DFT results

Experiment gives YAl3B4O12 (R32) a volume of 9.02 Å³/atom (diffraction).
Q: What does GGA-PBEsol give for YAB (YAl3B4O12) (space group R32)?
A: The atomic volume is 9.0 A^3/atom.

Task: estimate the r²SCAN result for In5Ga3As5Sb3 (space group R3m).
Answer: atomic volume 28.8 A^3/atom

Task: estimate the GGA-PBEsol result for Zn₆La₂Ca (space group P6/mmm) (-1.5% uniaxial strain along [0001]).
Answer: atomic volume 21.4 A^3/atom

Task: estimate the r²SCAN result for WMoRuCo (space group Pmm2).
Answer: atomic volume 13.8 A^3/atom